DFT results

In the lab, Ga2AlN3 (alloy, P63mc) shows a band gap of 4.09 eV (film, photoluminescence peak). According to evGW@r²SCAN, Ga2AlN3 in I-4m2 has a theoretical band gap of 4.40 eV.
According to HSE06 hybrid DFT, TlCu2GaS4 in I-42m has a theoretical band gap of 0.59 eV.
In experiments on CuI (F-43m), the band gap is 2.95 eV. According to HSE06 hybrid DFT, CuI in C2/m has a theoretical band gap of 1.08 eV.
According to HSE06 hybrid DFT, CsCeCo2Cl8 in R-3 has a theoretical band gap of 4.21 eV.
At the BEEF-vdW level, Ba2Pt3(110) surface in Cmce (4.9 Å film) shows a theoretical band gap of 0.34 eV.
Measurements on CaSb2 (P21/m) find a band gap of 0 eV (a metal, no gap). At the HSE06 hybrid DFT level, CaSb2 in P21/m shows a theoretical band gap of 0.00 eV.
At the HSE06 hybrid DFT level, a randomly substituted solid solution of Hf(S1−xOx)2 (x = 0.128) in P-3m1 shows a theoretical band gap of 2.15 eV.
At the HSE06 hybrid DFT level, Cs2ZrBr5I in I4mm (-0.8% biaxial strain in the (100) plane) shows a theoretical band gap of 3.33 eV.
Experiment gives bulk CaRuO3 (Pnma) a band gap of 0 eV (a metal, no gap). According to DFT (PBEsol), CaRuO3(11-20) surface in R-3c (5.5 Å film) has a theoretical band gap of 0.00 eV.
At the r2SCAN meta-GGA level, TiNi6Si in P4/mmm shows a theoretical band gap of 0.00 eV.
At the HSE06 hybrid DFT level, K4Y3NpSe8 in R-3m shows a theoretical band gap of 2.06 eV.
At the HSE06 hybrid DFT level, ordered PbS0.4Te0.6 in C2/m shows a theoretical band gap of 0.97 eV.
Measurements on unstrained Ni2B (I4/mcm) find a band gap of 0 eV (metallic, no gap). At the HISS level, Ni2B in I4/mcm (+1.2% uniaxial strain along [001]) shows a theoretical band gap of 0.00 eV.
At the HSE06 hybrid DFT level, KSiF5 in Cm shows a theoretical band gap of 7.93 eV.
At the r2SCAN meta-GGA level, Gd3AgSnS7 in P63 shows a theoretical band gap of 1.96 eV.
At the HSE06 hybrid DFT level, YbLu2Po4 in P2/m shows a theoretical band gap of 0.74 eV.